Compound; Symmetry; Case; Functional; Remark; Result; measured
CuGe3Se4; Pmn21, orthorhombic; -; r2SCAN; -; "mean Bader charge (Cu) 0.44 e; mean Bader charge (Ge) 0.71 e; mean Bader charge (Se) -0.64 e"; -
film of Pt(111) (Fm-3m) on ZrSi2(021) (Cmcm); -; -; r2SCAN+rVV10; -; "work of separation 4.53 J/m²; shortest distance across 2.24 Å; contact potential 0.95 eV"; -
Cu3Pd9B5; P-62m, hexagonal; -; r2SCAN; -; formation energy -0.13 eV/atom; -
Zr2Se; P63/mmc; -; HSE06; -; volume 21.6 Å³/atom; Zr2Se (Pnnm): volume 19.98 Å³/atom (diffraction)
RuAl2; Fddd; at 600 K; r2SCAN; -; "lattice thermal conductivity 8.5 W/(m K); isotopically pure lattice thermal conductivity 8.7 W/(m K); lattice thermal conductivity in 100 nm grains 6.7 W/(m K); lattice thermal diffusivity 3.0 mm²/s; isochoric heat capacity 2.89 MJ/(m³ K); heat capacity weighted anharmonic linewidth percent of frequency 1.6"; -
Ba3Te2; R-3m; -; r2SCAN+rVV10; -; "absorption of a small sphere in water (400 to 700 nm) 5.0 μm²/μm³; absorption of a small sphere in water (700 to 1350 nm) 6.8 μm²/μm³"; -
AlPSe; C2/m, monoclinic; 600 K; r2SCAN+rVV10; -; "frequency below which heat is carried in 100 nm grains (50%) 74 cm-1; frequency below which heat is carried in 100 nm grains (90%) 162 cm-1"; -
(001)-oriented CuBiSF2 surface; Cmcm, orthorhombic; terminated by half a plane of Cu over F, from the bulk band edges; r2SCAN; -; surface ionization energy 6.52 eV; -
Ca6ZrO8; Fm-3m; -; r2SCAN; -; "density 3.51 g/cm³; energy above competing phases 16 meV/atom; cohesive energy 6.06 eV/atom"; -
Sn3Gd5O; I4/mcm, tetragonal; -; r2SCAN; -; "nearest neighbours (Gd–O) 2.27 Å; nearest neighbours (Sn–Sn) 3.07 Å; nearest neighbours (Gd–Sn) 3.18 Å"; -
Mn2Bi3; R-3c; -; r2SCAN; metallic, and in good metals electrons carry most of the heat; "bulk over shear modulus 3.23; longitudinal sound speed 2.74 km/s; transverse sound speed 1.28 km/s; mean sound speed 1.44 km/s; Debye temperature 144 K; minimum lattice thermal conductivity 0.33 W/(m K)"; -
(100)-oriented AlGa4Cu3Y2 surface; P-4m2, tetragonal; terminated by YCu2Ga2 over YCuGa2Al; r2SCAN; -; work function 4.14 eV; -
Ga2MgSe4; I-42m, tetragonal; -; PET-OMat-S (machine-learned potential); -; formation energy -0.77 eV/atom; -
TaAlAgLaO6; F-43m, cubic; -; r2SCAN; -; "shear modulus 102 GPa; Young's modulus 262 GPa"; -
CsH3P2O6; P-1, triclinic; -; r2SCAN; -; "energy above hull 38 meV/atom; cohesive energy 4.44 eV/atom; density 2.84 g/cm³"; -
Mg6Pd2Cu; P-3m1; -; r2SCAN; -; "reflectance (450 nm) 67 %; reflectance (550 nm) 67 %; reflectance (633 nm) 64 %; reflectance (650 nm) 64 %"; -